Calculated properties

We ran DFT (r2SCAN) on La3Cr2N6 [I4/mmm, no. 139] (ISPIN = 1) and found that its V/N is 13.4 Å3/atom.
When Ca2AuC2 [C2/m, no. 12] is calculated with DFT (PBE), the V/N is 20.3 Å3/atom.
We ran r2SCAN+D4 on GaSbH2Cl2 [Imm2, no. 44] and found that its V/N is 24.3 Å3/atom.
As measured, RbB3O5 (P212121) has a volume of 12.75 Å³/atom (diffraction). When rubidium triborate [Fdd2, no. 43] is calculated with DFT (PBE), the V/N is 14.3 Å3/atom.
We ran GFN1-xTB (tight binding) on GeSi3 [P-4m2] (-2.4% biaxial strain in the (001) plane) and found that its V/N is 22.0 Å3/atom.
We ran DFT (r2SCAN) on PdCuBe2 [Fm-3m, no. 225] and found that its V/N is 10.4 Å3/atom.
We ran r2SCAN+rVV10 on KAgTe [P6_3/mmc, no. 194] and found that its V/N is 30.7 Å3/atom.
We ran r2SCAN+U on Ag3FeOF4 [Pc] and found that its V/N is 13.3 Å3/atom.
Experimentally, Lu2O3 (I213) has a volume of 13.94 Å³/atom (diffraction). When lutetium sesquioxide [Pbcn, no. 60] is calculated with DFT (PBE), the V/N is 13.5 Å3/atom.
We ran DFT (PBE) on Li2SrCl4 [Ama2, no. 40] and found that its V/N is 23.8 Å3/atom.
We ran DFT (r2SCAN) on titanium(IV) oxyhydroxide [Pbam, no. 55] and found that its V/N is 8.6 Å3/atom.
When InGa4PSb4 [Cm, no. 8] is calculated with SevenNet-0 (machine-learned potential), the V/N is 29.2 Å3/atom.
When Rb2PaF6 [P-31m, no. 162] is calculated with DFT (r2SCAN), the V/N is 22.2 Å3/atom.
When KInI2 [R-3m, no. 166] is calculated with DFT (r2SCAN), the V/N is 44.0 Å3/atom.
In the lab, TaSbO4 (Pnna) shows a volume of 13.37 Å³/atom (diffraction). When TaSbO4 [C2/c, no. 15] is calculated with hybrid DFT (HSE06), the V/N is 13.2 Å3/atom.
When double perovskite La2MgGeO6 is calculated with DFT (r2SCAN), the V/N is 11.7 Å3/atom.
We ran r2SCAN+rVV10 on I2O5 [P21/c] and found that its V/N is 14.9 Å3/atom.
When LiSr2RhH6 [Fm-3m, no. 225] is calculated with DFT (r2SCAN), the V/N is 11.3 Å3/atom.
When LaSn2Pb [P4/mmm, no. 123] is calculated with DFT (PBEsol), the V/N is 27.4 Å3/atom.
When RbTlI6 [Pmn2_1, no. 31] is calculated with r2SCANh, the V/N is 43.8 Å3/atom.
When NaLiBaZnAs2 [C2/m, no. 12] (ISPIN = 1) is calculated with DFT (PBE), the V/N is 25.6 Å3/atom.
When SnTe (Fm-3m) is measured, the volume is 31.11 Å³/atom (diffraction). We ran DFT (PBE) on rhombohedral stannous telluride and found that its V/N is 33.7 Å3/atom.
We ran DFT (r2SCAN) on Ag2Y2SnTe5 [R3m, no. 160] (ISPIN = 1) and found that its V/N is 32.3 Å3/atom.
When Al3PSb2 [I-4m2, no. 119] is calculated with PW91, the V/N is 27.2 Å3/atom.